At the r²SCAN+rVV10 with HSE06 band edges level, a missing phosphorus atom (v_{P}) in NaP15 (P-1, triclinic) (Wyckoff position 2i (0.11, 0.91, 0.35), at the chemical potential limit that most favours the defect) (remark: further charges may be stable) shows a formation energy with Fermi level at valence band top (charge +1) of 0.46 eV, a formation energy with Fermi level at valence band top (charge 0) of 1.74 eV and a formation energy with Fermi level at valence band top (charge -1) of 3.15 eV. At the r²SCAN+rVV10 level, SrNaAs (P-62m, hexagonal) shows a bulk modulus of 39 GPa. According to r2SCAN meta-GGA, BaMg6Sn2 (P4/mmm) has an electrons per atom (filled shells, Ba 5p) of 6.0, a band centre from the Fermi level (filled shells, Ba 5p) of -14.06 eV, an electrons per atom (filled shells, Sn 5s) of 1.7, a band centre from the Fermi level (filled shells, Sn 5s) of -7.36 eV, an electrons per atom (filled shells, Sn 5p) of 4.0 and a band centre from the Fermi level (filled shells, Sn 5p) of -2.22 eV. At the r²SCAN+rVV10 level, MoSi2(001)/InSb(110) (remark: this method failed a lab check: work of separation) shows a work of separation of 1.19 J/m². At the r2SCAN meta-GGA level, C15 NbCo2 (Fd-3m) shows a net moment of 1.1 μB per atom. At the r2SCAN meta-GGA level, RuTa2Zr2 (I4/mmm, tetragonal) shows an interband ε2 (0.5 eV) of 93, an interband ε2 (0.75 eV) of 53, an interband ε2 (1 eV) of 38, an interband ε2 (1.25 eV) of 27, an interband ε2 (1.5 eV) of 24 and an interband ε2 (2 eV) of 23. At the r²SCAN + spin-orbit coupling level, holes in zinc-blende GaAs (F-43m) (remark: The undoped crystal's own electrons and holes change the coefficient by 10 μV/K or more up to 10¹⁸ per cm³ at 900 K, and the second set's often at heavier doping and lower temperature too. Those values hang on the gap, and on giving electrons and holes the same relaxation time. r2SCAN usually makes a gap too narrow. HSE06 gives these bands a gap of 1.26 eV) shows a Seebeck coefficient at 900 K (doping 1e+18 per cm³) of 596 μV/K, a Seebeck coefficient at 900 K (doping 1e+19 per cm³) of 425 μV/K, a Seebeck coefficient at 900 K (doping 1e+20 per cm³) of 241 μV/K and a Seebeck coefficient at 900 K (doping 1e+21 per cm³) of 105 μV/K. According to r2SCAN meta-GGA, CmHTe (P-6m2, hexagonal) has a theoretical band gap with spin-orbit coupling of 1.48 eV. At the r²SCAN shifted to the HSE06 gap level, TlRuP2O8 (R-3, rhombohedral) shows a theoretical onset above band gap of 0.05 eV, a direct absorption at 589 nm of 17 per μm and an efficiency of an ideal solar cell 0.5 μm thick by direct absorption of 32.0 %. At the r²SCAN+rVV10 level, Ni2B(211)/Cu(110), lattice match 4 shows a work of separation of 3.57 J/m², a shortest distance across of 2.07 Å and a contact potential of 0.724 eV. According to r2SCAN meta-GGA, TiInNiS3 (P2_1/m, monoclinic) has a resistivity times mean free path along worst axis of 153 ×10⁻¹⁶ Ω m². According to r2SCAN meta-GGA, Sn3Pd4ScBa2 (P-4m2, tetragonal) has a permittivity at 633 nm (ε1) of -2.4 and a permittivity at 633 nm (ε2) of 11. At the r2SCAN meta-GGA level, LaMgAg4Al2 (R-3m) shows a states at the Fermi level of 0.49 per eV per atom. At the r2SCAN meta-GGA level, Al3RhMg (Pnma, orthorhombic) shows a mean Bader basin volume (Mg) of 7.2 Å³, a mean Bader basin volume (Rh) of 35.8 Å³ and a mean Bader basin volume (Al) of 14.1 Å³. According to r2SCAN meta-GGA, wolframite-type indium orthovanadate (P2/c, monoclinic) has a volume of 11 Å³ per atom. In experiments on InVO4 (Cmcm), the volume is 13.53 Å³/atom (diffraction). According to RPBE, α-moly disilicide has a bulk modulus of 199 GPa. Experiment gives it a bulk modulus of 210 GPa.